tetragonal Fe5Co2Pd in I-4m2, +0.5% equibiaxial strain in (001) | SevenNet-0 (machine-learned potential) (remark: doubtful: it relaxed to a cell whose proportions differ from the given one's by over 8%) | energy relative to the unstrained cell: 0.247 meV/atom | mean in-plane stress, positive in tension: 0.694 GPa
tetragonal Mg3Pt2Au in P4/mmm, -0.75% equibiaxial strain in (110) | SCAN | density of states within about 0.2 eV of the Fermi level: 0.218 states/eV per atom
cubic Rb3P6N11 in P4_132 | r2SCAN meta-GGA | electron Frohlich coupling: 2.59 | electron polaron binding: 136 meV | electron polaron mass: 1.0 m_e | hole Frohlich coupling: 4.32 | hole polaron binding: 233 meV | hole polaron mass: 4.9 m_e
alpha-ZrSi | r2SCAN meta-GGA | formation energy: -1.0 eV per atom [experiment: formation enthalpy -37 kcal/mol (FeB type, 298 K)]
sodalite-type Ca4Al6O13, self-trapped hole | r2SCAN meta-GGA | trapping energy: 1.01 eV | level above valence band: 2.11 eV | distortion energy: 1.10 eV
R-3m PtCoO2(01-12) on I-42d AgInS2(101) | r2SCAN+rVV10 | shortest distance across: 2.14 Å | interface dipole: 0.171 eV
WTeSe in P-6m2, at 600 K | r2SCAN+rVV10 | median free path (heat carriers): 53 nm | median speed (heat carriers): 2.3 km/s | median lifetime (heat carriers): 20 ps
Mg2FeWO6 in P1 | r2SCAN+U | energy above hull: 30 meV/atom | density: 5.96 g/cm³
A-La2O3 | r2SCAN meta-GGA | nearest neighbours (La–O): 2.37 Å
glassy 66.7Ta2O5·21.7TiO2·11.7SiO2 | r2SCAN+rVV10 (remark: a learned potential made the glass) | electronic dielectric constant: 4.20 | static dielectric constant: 18.8
hexagonal ScInSe2 in P6_3/mmc, +1% equibiaxial strain in (0001) | r2SCAN+rVV10 | calculated smallest direct gap: 0.959 eV
tetragonal Sr2RuO4 in I4_1/acd | r2SCAN meta-GGA | volume: 14 Å³ per atom [experiment: Sr2RuO4 (I4/mmm): volume 13.63 Å³/atom (295 K, diffraction)]
Sr2Au4ZnSi3 in P-4m2 | r2SCAN meta-GGA | bulk modulus: 92 GPa
hexagonal LaF3 in P6_3/mmc, ε_[0001] = -1%, uniaxial | QSGW | calculated band gap: 12.8 eV [experiment: unstrained LaF3 (P-3c1): band gap 11.2 eV (at an unstated temperature)]
orthorhombic Y2NiZn in Amm2 | r2SCAN meta-GGA | density: 5.76 g/cm³ | energy above competing phases: 38 meV/atom | cohesive energy: 3.93 eV/atom | states at Fermi level: 0.85 per eV per atom
tetragonal Ni6AgAl in P4/mmm | r2SCAN meta-GGA | log moment slope with log volume: 1.10 | hydrostatic bulk modulus: 188 GPa
triclinic C13H9ClO2 in P-1 | r2SCAN+rVV10 | electrons per atom (filled shells, C 2p): 2.8 | band centre from the valence band top (filled shells, C 2p): -4.33 eV | electrons per atom (filled shells, H 1s): 0.7 | band centre from the valence band top (filled shells, H 1s): -5.30 eV | electrons per atom (filled shells, O 2p): 4.5 | band centre from the valence band top (filled shells, O 2p): -3.85 eV
monoclinic C10H10Cl2N2O8 in P2_1/c | r2SCAN+rVV10 | hole mass (along a): 3.0 m_e
monoclinic La2ZnPtO6 in P2_1/c | r2SCAN meta-GGA | highest polar longitudinal frequency: 639 cm-1
tetragonal MgZnPb2Bi4 in P4/mmm, (1,1) superlattice | PET-OMat-S (machine-learned potential) | volume: 29 Å³ per atom
hexagonal BaPt2Ga in P6_3/mmc | r2SCAN meta-GGA | formation energy: -0.8 eV per atom
monoclinic C12H10Br6CuN2O2 in P2_1/c | r2SCAN+rVV10 | electrons per atom (filled shells, C 2p): 2.6 | band centre from the valence band top (filled shells, C 2p): -5.64 eV | electrons per atom (filled shells, O 2p): 4.8 | band centre from the valence band top (filled shells, O 2p): -4.20 eV | electrons per atom (filled shells, Br 4p): 5.0 | band centre from the valence band top (filled shells, Br 4p): -3.29 eV
Ti3Hf on an a-Al2O3 substrate | r2SCAN meta-GGA (remark: a learned potential made the glass; this method failed a lab check: effective work function on HfO₂) | effective work function: 3.685 eV
hexagonal Cr2Co3Ir3 in P-6m2 | r2SCAN meta-GGA | plasma frequency: 3.97 eV | rms Fermi velocity: 3.33 ×10⁵ m/s | resistivity times mean free path: 11.7 ×10⁻¹⁶ Ω m² | lowest plasma frequency: 3.96 eV | highest plasma frequency: 3.99 eV | resistivity times mean free path along best axis: 10.6 ×10⁻¹⁶ Ω m²